First-principles data

Cs2Sb (Pnma), on the r2SCAN+rVV10 structure / r2SCAN+rVV10 with independent particles and HSE06's gap, where absorption reaches 1 per μm (remark: by direct transitions alone, 0.22 eV above the indirect gap) / calculated optical band gap energy 1.10 eV
Zn2Mo3O8 (P6_3mc), on the r2SCAN+U structure / G0W0 and the Bethe-Salpeter equation, for the lowest exciton, which may be dark or indirect / calculated optical band gap energy 1.97 eV; vs expt.: band gap = 1.75 eV (polar hexagonal A2Mo3O8 (kamiokite type), single crystal, optical transmittance)
K2EuGeSe5 (P21/c), on the r2SCAN+rVV10 structure / r2SCAN+rVV10 with independent particles and HSE06's gap, where absorption reaches 1 per μm / calculated optical band gap energy 1.76 eV; vs expt.: band gap = 1.84 eV (monoclinic)